MgNiGa4 (Cmcm, no. 63) | r2SCAN | volume 16.0 Å³ per atom
indium gallium zinc oxide (R3m, no. 160), +0.5% biaxial strain in the (10-10) plane | PBEsol | volume 11.8 Å³ per atom
TiTa (P4/mmm, no. 123) | r2SCAN | volume 17.7 Å³ per atom
Mn2FeIr (I4/mmm, no. 139) | r2SCAN | volume 13.2 Å³ per atom
CuAlSTe (I212121) | LDA | volume 21.7 Å³ per atom
YAgF4 (Pnma, no. 62) | r2SCAN | volume 13.0 Å³ per atom
TaNb3As2P2 (C2, no. 5), +1.5% biaxial strain in the (001) plane | PET-OMat-S (machine-learned potential) | volume 17.4 Å³ per atom
MgNi (R-3m, no. 166) | MS0 | volume 14.2 Å³ per atom
Cu2InAlS2TeSe (P1, no. 1), 1 + 1 superlattice | PET-MAD-S 1.6 (machine-learned potential) | volume 22.6 Å³ per atom
Rb2PdF6 (P-3m1, no. 164) | PBEsol | volume 16.2 Å³ per atom [measured: Rb2PdF6 (Fm-3m): volume = 17.48 Å³/atom (diffraction)]
LiErNiSn (F-43m, no. 216) | r2SCAN | volume 17.0 Å³ per atom
AuAl (Cmmm) | PBEsol | volume 16.6 Å³ per atom
rock-salt CdTe (Fm-3m), +1.5% biaxial strain in the (110) plane | PBEsol | volume 27.5 Å³ per atom [measured: unstrained CdTe (F-43m): volume = 34.01 Å³/atom (diffraction)]
Ba8S7 (Fm-3m) | HSE06 | volume 35.3 Å³ per atom
Pb6HfO8 (Fm-3m, no. 225) | SevenNet-0 (machine-learned potential) | volume 18.6 Å³ per atom
Sc2Zr4Ga3N3 (C2/c, no. 15) | r2SCAN | volume 16.0 Å³ per atom
Ag40PbSi7O32 (Cm, no. 8) | r²SCANh | volume 14.3 Å³ per atom
NiAuTe (P4/nmm, no. 129) | MACE-MPA-0 (machine-learned potential) | volume 19.2 Å³ per atom
PbSiGe2 (Amm2, no. 38), -0.8% uniaxial strain along [100] | PET-OMat-S (machine-learned potential) | volume 27.2 Å³ per atom
lithium hexafluorostannate (P-31m, no. 162) | r2SCAN | volume 10.6 Å³ per atom
WPt5 (Cmmm, no. 65) | r2SCAN | volume 15.3 Å³ per atom
Cs2LiInAs2 (Ibam, no. 72) | r²SCAN+rVV10 | volume 30.6 Å³ per atom
NiRu2Ir3 (P21/m, no. 11) | r2SCAN | volume 13.4 Å³ per atom
PdZrO3 (C2, no. 5) | r2SCAN | volume 12.1 Å³ per atom
Ti6CoIr (Pm-3, no. 200) | r2SCAN | volume 15.3 Å³ per atom
C7H14N4O3 (P-1, no. 2) | r²SCAN+rVV10 | volume 8.1 Å³ per atom
Zr3Nb3SiAs2 (P-62m, no. 189) | SevenNet-0 (machine-learned potential) | volume 18.6 Å³ per atom
BaAl2Fe2O7 (P63/m, no. 176), at 4.5 GPa | HSE06 | volume 12.2 Å³ per atom
Hf3Si2 (P4/mbm, no. 127) | rev-vdW-DF2 | volume 17.9 Å³ per atom
potassium monouranate (I4/mmm, no. 139) | r²SCAN+D3(BJ) | volume 17.5 Å³ per atom [measured: volume = 17.62 Å³/atom (diffraction)]
Y4Ga2O9 (Pbcn, no. 60) | r2SCAN | volume 13.6 Å³ per atom
Ba2CaMnO6 (C2/c, no. 15) | r²SCAN+U | volume 14.3 Å³ per atom